Computed values

We ran r²SCAN on BaZnOSe (space group Cmcm) (at 300 K) and found that its median mean free path (MFP) of heat-conducting phonons is 11 nm, its median group speed of heat-conducting phonon modes is 2.1 km s⁻¹ and its median lifetime of the phonons responsible for heat conduction is 5.2 ps.
When substitutional sulfur on the oxygen site in a-Si40N40O20 is calculated with HSE (remark: this method missed its lab check in oxides; a learned potential made the glass; only 3 of 6 sites gave a value), the SD of vertical charge transition level from E_VBM across defect sites (q: +2 → +1) is 0.61 eV and the SD of vertical charge transition level from E_VBM across defect sites (q: +1 → 0) is 0.29 eV.
When a film of PbZrO3(001) (Pbam) on CaHI(001) (P4/nmm) is calculated with r2SCAN+rVV10, the work of separation per unit area is 0.37 J/m², the shortest nearest-neighbor distance across the interface is 3.34 Å and the interfacial dipole shift is 0.71 eV.
When C2H5O6P (space group P21/c) is calculated with r2SCAN+rVV10, the calculated band gap is 5.7 eV.
When the La3GaSi (010) surface (space group P2_1/m) (thickness t = 9.7 Å) is calculated with r²SCAN, the WF is 3.1 eV.
When ScNi5 (space group P6/mmm) is calculated with r²SCAN, the ρλ product along the least favorable axis is 11.4 ×10⁻¹⁶ Ω m² and the degree of transport spin polarisation is 8 %.
When MoP4O12 (space group P-1) is calculated with r2SCAN+U, the net magnetic moment μ is 0.0 Bohr magnetons per atom.
When Ruddlesden-Popper Sr3Mn2O7 (at 600 kelvin) is calculated with r2SCAN+U, the force from third-order IFCs as % of that from second-order IFCs at classical thermal displacements is 19, the percentage of the inverse lifetime of heat-carrying phonons due to four-phonon collisions is 12 and the 100 × κC/(κP + κC) is 14.
We ran HISS+SOC on silver gallium sulfide (space group R-3m) and found that its calculated band gap is 1.1 eV. When AgGaS2 (I-42d) is measured, the band gap is 2.73 eV.
We ran r²SCAN on CaLa2Al2 (space group Cmmm) and found that its ρ is 3.79 g/cm^3.
When NaHoSe2 (space group R-3m) is calculated with r2SCAN+rVV10, the average Na Bader charge is 0.86 e, the average Ho Bader charge is 1.90 e and the average Se Bader charge is -1.38 e.
When titanium monoselenide (space group P2_1/m) is calculated with r2SCAN+rVV10, the electric field gradient Vzz at Ti is 0.94 ×10²¹ V/m², the Ti quadrupolar asymmetry parameter ηQ is 0.04, the unsigned quadrupole coupling constant (QCC) of Ti is 5.62 MHz, the max. NQR freq. (Ti) is 1.20 MHz, the electric field gradient Vzz at Se is 6.42 ×10²¹ V/m² and the Se quadrupolar asymmetry parameter ηQ is 0.01.
When La6ZnAl5 (space group Cmmm) is calculated with r²SCAN, the density of states at the Fermi level is 0.57 per eV per atom.
We ran PET-OMat-S (machine-learned potential) on Mg4MnSTe4 (space group I-4) (remark: without LO-TO splitting) and found that its highest optical phonon frequency at Γ is 299 1/cm.
We ran r2SCAN+rVV10 on P-3m1 Ge2Sb2Te5(0001) on F-43m CdS(111)A and found that its work of separation per unit area is 0.38 J/m², its shortest nearest-neighbor distance across the interface is 3.18 Å and its interfacial dipole shift is -0.44 eV.
When Na2CaTa2Nb2O8 (space group P2/m) is calculated with r²SCAN, the ρ is 7.25 g/cm^3, the formation energy with respect to competing phases is 42 meV per atom and the cohesion energy is 6.35 eV atom⁻¹.
We ran GW (G0W0@r2SCAN) on Ga4BPAs4 (space group Imm2) ((100)-plane biaxial strain: +2%, cell clamped out of plane) and found that its calculated band gap is 0.9 eV.
When Rb2AuF4 (space group P4/mmm) is calculated with r²SCAN, the energy above the convex hull is 49 meV per atom, the cohesion energy is 3.37 eV atom⁻¹, the ρ is 4.87 g/cm^3 and the formation energy with SOC is -2.164 eV atom⁻¹.
When ordered In0.875Al0.125P (space group F-43m) is calculated with r2SCAN+rVV10 and r2SCAN, the average longitudinal optical (LO) phonon energy is 43 meV.
When LaRh2In (space group P4/mmm) is calculated with r²SCAN, the electric field gradient Vzz at In is 3.52 ×10²¹ V/m², the In quadrupolar asymmetry parameter ηQ is 0.00, the unsigned quadrupole coupling constant (QCC) of In is 65.7 MHz and the max. NQR freq. (In) is 10.9 MHz.
When BaPb2MnBr8 (space group P2/m) is calculated with r2SCAN+U+rVV10, the electric field gradient Vzz at Ba is 7.13 ×10²¹ V/m², the Ba quadrupolar asymmetry parameter ηQ is 0.60, the unsigned quadrupole coupling constant (QCC) of Ba is 40.7 MHz, the max. NQR freq. (Ba) is 21.5 MHz, the electric field gradient Vzz at Pb is 3.74 ×10²¹ V/m² and the Pb quadrupolar asymmetry parameter ηQ is 0.78.
When manganese telluride (space group F-43m) (+0.75% equibiaxial strain in (111)) is calculated with r²SCAN, the largest local spin magnetic moment μ_spin is 4.522 μB, the local orbital moment on the most magnetic species is 0.011 μB, the energy difference ΔE with respect to the unstrained lattice is 0.766 meV per atom and the mean in-plane normal stress in the tension-positive convention is 0.503 GPa. In the lab, unstrained MnTe (NiAs type, P63/mmc) shows an ordered moment of 5 μB (for Mn).
When calcium metavanadate (space group C2/m) is calculated with r²SCAN, the energy above the convex hull is 0.0 meV per atom, the cohesion energy is 5.98 eV atom⁻¹ and the ρ is 3.10 g/cm^3.
We ran rVV10 on C18H12N6NiS4 (space group P-1) and found that its volume is 12 Å³ per atom. When it is measured, the volume is 12.39 Å³/atom (15 K, diffraction).